First-principles data

* KCoH3 (space group P63/mmc): r2SCAN average volume per atom 12.3 Å³/atom
* fcc Al: PBEsol electron-phonon resistivity at 300 K 2.3 μΩ-cm; vs measured: resistivity 2.65 μΩ cm (polycrystal, 293 K, handbook value)
* K2PoTe2 (space group Cmce): r2SCAN+rVV10 −ΔE_rxn for O2 uptake 3.86 eV per molecule, first-step O2 uptake by mass 4.4 %
* crystal of GaP grown at anion share 0.35 and a temperature of 900 °C, with beryllium doping of 10^19.1 per cm³: VASP (PBEsol with hybrid band edges) log10 p (cm^-3) 18.97, acceptor ionization energy 0.0392 eV, chemical potential excess over saturation -0.188 eV
* rubidium telluride (Rb2Te2) (space group Immm): r2SCAN+rVV10 magnetic moment 0.00 μ_B/atom
* cobalt titanium vanadium sulfide (CoTiVS4) (space group Imma): r2SCAN magnetic moment 0.00 μ_B/atom
* Pd-Cu-Sn compound PdCuSn2 (space group P-3m1): PBEsol ΔHf -0.31 eV per atom
* CsCl-type NdCd: PBEsol ρ_calc 7.87 g cm⁻³, total DOS at the Fermi energy 1.46 per eV per atom
* Li2SbNbO6 (space group R-3), -1% uniaxial strain along [11-20]: PBE (remark: doubtful) directional harmonic mean hole mass ⟨1/mh*⟩⁻¹ 2.241 m₀
* Ru-Ir-Zn compound RuIr2Zn (space group P-6m2): PBE ρ_calc 16.11 g cm⁻³, energy above the lowest-energy combination of other phases 32 meV atom⁻¹, atomization energy per atom 5.71 eV per atom, total DOS at the Fermi energy 1.08 per eV per atom
* PbGeO4 (space group Pmn21), neutral Pb vacancy, 24-atom cell: LDA mean outward NN displacement Δr around the defect 0.006 Å, max. displacement of host atoms 0.437 Å
* CaMnSi2O6 (space group C2): r2SCAN+U magnetic moment 0.00 μ_B/atom